Computed values

Formula  Space group  Case  experiment  Functional  Remark  Result
Au2Ag3  R-3m  -  -  SevenNet-l3i5 (machine-learned potential)  -  elastic constant C44 17.38 GPa; Poisson's ratio (Hill average) 0.420; longitudinal speed of sound in a polycrystal 3.248 km/s; transverse speed of sound in a polycrystal 1.204 km/s; elastic Debye temperature 155.2 K
Rb2Li2GeO4  P-1  (010) surface, ending in Li over Rb, O and O, from the bulk band edges  -  r²SCAN  -  surface electron affinity -1.26 eV
monoclinic strontium calcium sulfide Sr5CaS6  C2/m, No. 12  600 K  -  r2SCAN+rVV10  -  cubic forces at classical thermal displacements percent of harmonic 24; four phonon percent of heat carrying phonons scattering 11
tetragonal nickel gallium oxide NiGa2O4  P4_122, No. 91  600 K  -  r2SCAN+U  -  lattice thermal conductivity within one 100 nm grain (a) 7.6 W/(m K); lattice thermal conductivity within one 100 nm grain (b) 7.6 W/(m K); lattice thermal conductivity within one 100 nm grain (c) 7.9 W/(m K)
InSbTe2  R3m  -  -  r2SCAN+rVV10  -  wavelength (dip in reflectance) 520 nm; reflectance (dip in reflectance) 64 %
monoclinic strontium yttrium scandium telluride SrYScTe4  P2/m, No. 10  -  -  r2SCAN with spin–orbit coupling  The undoped crystal's own electrons and holes change the coefficient by 10 μV/K or more up to 10¹⁸ per cm³ at 600 K and up to 10¹⁹ at 900 K, and the second set's often at heavier doping and lower temperature too. Those values hang on the gap, and on giving electrons and holes the same relaxation time. r2SCAN usually makes a gap too narrow. HSE06 gives these bands a gap of 0.73 eV  undoped conductivity over relaxation time (third, 300 K) 0.00035 ×10¹⁸ per Ω m s; undoped conductivity over relaxation time (third, 600 K) 0.042 ×10¹⁸ per Ω m s; undoped conductivity over relaxation time (third, 900 K) 0.27 ×10¹⁸ per Ω m s
monoclinic lanthanum zirconium oxide La2Zr2O7  C2/m, No. 12  Nb_{Zr}  -  r2SCAN with HSE06 band edges  -  transition level above valence band (0/-1) 5.20 eV
rhombohedral scandium sulfide Sc4S(01-15)  R-3m, No. 166  top layer Sc, then Sc2S  -  r²SCAN  -  tensile surface stress averaged over directions 0.7 N/m
MgHfF6  Fm-3m  -  -  HSE06+BSE  -  binding energy of the lowest direct exciton 3.632 eV; energy of the lowest bright exciton 7.057 eV; refractive index at 589 nm with excitons 1.475
orthorhombic barium calcium magnesium telluride BaCaMgTe3  Cmcm, No. 63  -  -  r2SCAN with spin–orbit coupling  -  undoped Seebeck coefficient with scattering by density of states (900 K) -740 μV/K
orthorhombic yttrium rhodium boride YRh2B2  Fddd, No. 70  -  -  r²SCAN  -  states at the Fermi level 0.39 per eV per atom
Ta3N5  Cmcm  -  -  G0W0@r2SCAN  -  least direct gap by G0W0 from r2SCAN 2.46 eV; excess of the least direct gap over the band gap by G0W0 from r2SCAN 0.26 eV
monoclinic C2H5NaO6P2Zn  P2_1/c, No. 14  -  -  r2SCAN+rVV10  -  bulk over shear modulus 1.67; longitudinal sound speed 5.04 km/s; transverse sound speed 2.91 km/s; mean sound speed 3.23 km/s; Debye temperature 439 K; minimum lattice thermal conductivity 1.3 W/(m K)
monoclinic CsNpBS4  P2_1/m, No. 11  -  -  r²SCAN  -  quadrupole coupling size (B) 0.197 MHz; highest NQR line (B) 0.108 MHz
monoclinic Sn6SbSe3S2  C2/m, No. 12  Mössbauer hyperfine parameters of 121Sb  -  r2SCAN+rVV10  -  isomer shift against InSb (Sb) -0.15 mm/s; quadrupole coupling (Sb) -3.87 mm/s; field gradient Vzz (Sb) 8.84 ×10²¹ V/m²; field gradient's asymmetry (Sb) 0.61
tetragonal W3MoCu2Co10 intermetallic  P4/mmm, No. 123  pressure: 7.5 GPa  -  r²SCAN  -  density of states within about 0.4 eV of the Fermi level 0.687 states/eV per atom; spin polarisation near the Fermi level -21.02 %
monoclinic Y2TaNbN4O2  C2, No. 5  -  -  MACE-MPA-0+D3(BJ) (machine-learned potential)  -  formation energy -1.97 eV per atom
Sr3Pt2Au2Ge4  Immm  -  -  r²SCAN  -  colour CIELAB (L*) 75; colour CIELAB (a*) -7; colour CIELAB (b*) 7; colour CIELAB (C*) 9
rhombohedral indium sulfide In2S3  R-3c, No. 167  pressure: 4 GPa  -  r²SCAN  -  lowest optical phonon at the zone centre (negative if imaginary) 66.71 cm⁻¹
cubic double perovskite Ba2MgWO6  -  -  a = 8.099 Å (powder X-ray diffraction)  r²SCAN  -  lattice constant a 8.136 Å
trigonal TiAg2 intermetallic  P-3m1, No. 164  -  -  r2SCAN+D4  -  largest atomic moment 0.40 μB; magnetisation 0.00 T; size of the spin polarisation at Fermi level 0.00 %; lead of parallel spins over the best other order -10 meV per magnetic atom
Sc5HfAg4  P4/mmm  -  -  AM05  doubtful: it includes the strain energy of another functional's geometry  formation energy -0.20 eV per atom
rhombohedral In4GaPSb4  R3m, No. 160  -  -  r²SCAN  -  formation energy -0.22 eV per atom
tetragonal MgRh3In2 intermetallic  P4/mmm, No. 123  Cd_{In}, 1 of 8 replaced  -  OFR2  doubtful: it includes the strain energy of another functional's geometry  substitution energy 0.77 eV
LiHgAsCl6  C2  -  -  r2SCAN+rVV10  -  mean electron effective mass 0.62 electron masses
tetragonal calcium rhodium platinum silicide CaRhPtSi2  I-4m2, No. 119  -  -  r²SCAN  -  bulk modulus 135 GPa
rhombohedral Ba4AgHgSnSb  R3m, No. 160  -  -  r²SCAN  -  electronic permittivity by r2SCAN 32.66
4H-SiC(000-1) covered by ScNiSi  -  -  -  r²SCAN  -  interface energy 1.73 J/m²
orthorhombic Hf3SiO  Cmcm, No. 63  -  -  GGA-PBEsol  -  volume 15.4 Å³ per atom
hexagonal strontium palladium arsenide SrPdAs(10-10)  P6_3/mmc, No. 194  top layer a half layer of Sr, then PdAs  -  r²SCAN  -  surface energy 1.19 J/m²
CoFeAlSe4  P4122  -  -  r²SCAN  -  electron density of states mass 2.6 m_e; effective density of conduction states at 300 K 1.1e+20 per cm³; distance to the next conduction band of its spin 0.00 eV; hole mass 5.5 m_e; hole density of states mass 6.1 m_e; effective density of valence states at 300 K 3.8e+20 per cm³
Fm-3m CaS(100)/I4_1/a BaWO4(001) interface  -  -  -  r2SCAN+rVV10  -  work of separation 0.875 J/m²; shortest distance across 2.37 Å; interface dipole 0.110 eV